DFT results

When Al₅Se₈ [R3̄m] is calculated with r²SCAN+rVV10, with independent particles, the imaginary refractive index k of the film at 193 nm is 2.25, the film refractive index at 193 nm is 2.69 and the layer thickness d (OD = 3, λ = 193 nm) is 45 nm.
When YNiHgGe2 [I-4m2] is calculated with PBEsol, the frequency of the lowest Γ-point optical mode (negative values denote imaginary frequencies) is 26.39 cm-1.
When TaWTiRu [F4̄3m] (with the lattice vectors of TaWMoRu) is calculated with PET-OMAD-S (machine-learned potential), the frequency of the lowest Γ-point optical mode (negative values denote imaginary frequencies) is 142.9 cm-1.
We ran LDA on neutral antisite Mn on the Te sublattice (6-fold site) in BaCaMnTe₃ [Cmcm] (36-atom host supercell, chemical potentials taken from the elemental phases) (remark: not the ground state; doubtful: it includes the strain energy of another functional's geometry) and found that its formation energy E_f is 7.04 eV.
When CaYPTe [R3m] is calculated with r²SCAN+rVV10, the enthalpy of formation is -1.79 eV/atom.
We ran r²SCAN+rVV10 on InCrSe3 [Pnma] (at 300 K) and found that its size of cubic forces relative to harmonic forces in per cent for classical thermal motion is 18, its percentage contribution of four-phonon processes to the scattering of heat-carrying phonons is 9 and its percentage of lattice thermal conductivity from wave-like tunnelling is 2.
We ran PBEsol on Ti3Pt [Pm-3n] (at 1.5 GPa) and found that its volume is 15.3 Å³/atom. In the lab, Ti3Pt (Pm-3n) at ambient pressure shows a volume of 15.91 Å³/atom (diffraction).
When UGeCl₆ [R3̄] is calculated with r²SCAN+U, the average electron effective mass is 3.90 m0.